Simulation summary

D022 TaAl3 in I4/mmm, -1.2% biaxial strain in the (110) plane
functional: EAM (force field)
lowest optical-branch frequency at the BZ center (negative for an imaginary mode): 115.2 cm-1

FeTi2O5 in Cc
functional: r2SCAN+U
net magnetic moment μ: 0.00 μ_B/atom

AuCu3-type Pt₃Y
functional: rev-vdW-DF2
remark: without LO-TO splitting
highest-frequency Γ mode without LO–TO splitting: 197 cm-1

RbCd4Bi2As in R-3m
functional: r2SCAN+rVV10, from the optical spectrum
Drude plasma frequency: 1.65 eV

MoSi2-type Ni₂Ta, -1% uniaxial strain along [110]
functional: r2SCAN meta-GGA
mean density of states in a window of roughly ±0.2 eV centred on EF: 0.392 states/eV per atom
mean magnitude of the group velocity on the Fermi surface: 4.528 10⁵ m/s
directionally averaged bare plasma frequency: 4.330 eV
product of resistivity and electron mean free path, averaged over directions: 13.16 10⁻¹⁶ Ω m²

alpha-ruthenium tetraphosphide in No. 14
functional: r2SCAN meta-GGA
atomic volume: 16.4 A^3/atom
measured: RuP4 (P-1): volume = 15.44 Å³/atom (diffraction)

Bi3InO6 in R3
functional: r2SCAN+U
density: 9.02 g/cm3

AsMgRb in No. 129
functional: r2SCAN meta-GGA
net magnetic moment μ: 0.00 μ_B/atom